Computed values

Formula; Symmetry; System; Functional; Volume [Å³ per atom]; observed
tetragonal indium orthophosphate; I41/amd, #141; -; r²SCAN; 11.0; InPO4 (Cmcm): volume = 11.75 Å³/atom (diffraction)
tetragonal Mg2Rh; I4/mmm, #139; -; r²SCAN; 16.9; -
rhombohedral Li2DyNpO6; R-3, #148; -; r²SCAN; 12.5; -
CaAgI2Br; C2; -; PBEsol+D3(BJ); 30.7; -
TiAl2; I41/amd; -; MEAM (force field); 16.5; TiAl2 (Cmmm): volume = 16.09 Å³/atom (diffraction)
triclinic C12H12N2Te2; P-1, #2; at 2 GPa; LDA; 9.5; C12H12N2Te2 (P-1) at ambient pressure: volume = 11.63 Å³/atom (93 K, diffraction)
cubic Cr4RhIr; F-43m, #216; -; r²SCAN; 12.1; -
Na2La2PtO6; C2; -; r²SCAN; 13.5; -
trigonal Sr7Ni2Pd15; P-3m1, #164; -; r²SCAN; 19.4; -
triclinic Ca2ZrTiSi2O10; P-1, #2; -; r²SCAN; 12.1; -
NaSb; P21/c; -; HSEsol; 29.0; volume = 29.80 Å³/atom (diffraction)
tetragonal SrPtSnGe2; I4mm, #107; -; r²SCAN; 22.6; -
tetragonal Pd4Au3In; I4/mmm, #139; -; r²SCAN; 16.4; -
tetragonal Pb2TiO3; P4/mmm, #123; -; r2SCAN+U+rVV10; 17.1; -
monoclinic Zr2Ni6Zn; C2/m, #12; -; r²SCAN; 13.0; -
monoclinic CsRb(O2)Cl; Cm, #8; -; r2SCAN+rVV10; 28.4; -
triclinic C4N5Se3; P-1, #2; -2% biaxial strain in the (001) plane; r2SCAN+rVV10; 14.0; -
tetragonal ErAu2; I4/mmm, #139; -; rVV10; 21.2; volume = 19.94 Å³/atom (diffraction)
monoclinic Y2RhSn; P21/m, #11; -; r²SCAN; 24.9; -
tetragonal HfGeS; P4/nmm, #129; -; r2SCAN+rVV10; 17.2; volume = 17.25 Å³/atom (diffraction)
HfTi2Ni4As4; Pm; -; r²SCAN; 14.9; -
monoclinic LiYb2Cl5; C2/c, #15; -; r2SCAN+rVV10; 21.2; -
MgGa12Al6; R-3; -; r²SCAN; 17.1; -
hexagonal LiBeP; P63/mmc, #194; -; r²SCAN; 14.0; LiBeP (P4/nmm): volume = 13.15 Å³/atom (diffraction)